DFT results

## sellaite (magnesium difluoride)
r²SCANh results
theoretical smallest direct gap: 9.22 eV
experimental value: band gap = 12.4 eV (reflectance)

## BiGeF7 (space group P21)
r2SCAN meta-GGA results
theoretical smallest direct gap: 5.61 eV
theoretical E_g^SOC: 4.51 eV

## Li₂ZnF₄ (space group Fd3̄m)
HSE06 hybrid DFT results
theoretical smallest direct gap: 7.57 eV

## Cs₂KLiSe₂ (space group Ibam)
r²SCAN+rVV10 results
theoretical smallest direct gap: 2.83 eV

## Fr₂NpF₆ (space group P3̄m1)
HSE06 hybrid DFT results
theoretical smallest direct gap: 4.15 eV

## K₃Sc(IO₃)₆ (space group P1̄)
r2SCAN meta-GGA results
theoretical smallest direct gap: 4.15 eV
theoretical E_g^SOC: 4.03 eV

## Na2MgCrF7 (space group Imma)
HSE06 hybrid DFT results
theoretical smallest direct gap: 5.95 eV

## LiZn2InTe4 (space group I-42m)
HSE06 hybrid DFT results
theoretical smallest direct gap: 2.26 eV

## Tl₃Pu₂SbSe₆ (space group C2/m)
r²SCAN+rVV10 results
theoretical smallest direct gap: 0.71 eV
theoretical E_g^SOC: 0.47 eV

## MgCo₅(P₂O₇)₄ (space group P1̄)
HSE06 hybrid DFT results
theoretical smallest direct gap: 1.48 eV

## BiCuS₂ (space group R3̄m)
HSE06 hybrid DFT results
theoretical smallest direct gap: 2.46 eV
theoretical E_g^SOC: 1.04 eV
theoretical smallest same-k valence-to-conduction gap with SOC: 1.84 eV
experimental value: BiCuS2 (Pnma): band gap = 1.65 eV (approximate value), band gap = 1.65 eV

## Ga2Al3P3Se3 (space group Pmc21)
r²SCANh results
theoretical smallest direct gap: 2.92 eV
theoretical E_g^SOC: 2.67 eV
D_calc: 3.70 g cm⁻³
energy relative to competing phases: 27 meV atom⁻¹

## Ba₃Rh₂RuO₉ (space group R3m)
HSE06 hybrid DFT results
theoretical smallest direct gap: 1.46 eV

## K₂Y₂ZrS₆ (space group C2/m)
HSE06 hybrid DFT results
theoretical smallest direct gap: 3.18 eV
theoretical E_g^SOC: 2.80 eV

## LiYCdCl₆ (space group P3̄1c)
HSE06 hybrid DFT results
theoretical smallest direct gap: 5.67 eV
theoretical E_g^SOC: 5.66 eV

## LiBiMgF₆ (space group P3̄1c)
HSE06 hybrid DFT results
theoretical smallest direct gap: 6.73 eV
theoretical E_g^SOC: 5.51 eV
theoretical smallest same-k valence-to-conduction gap with SOC: 5.51 eV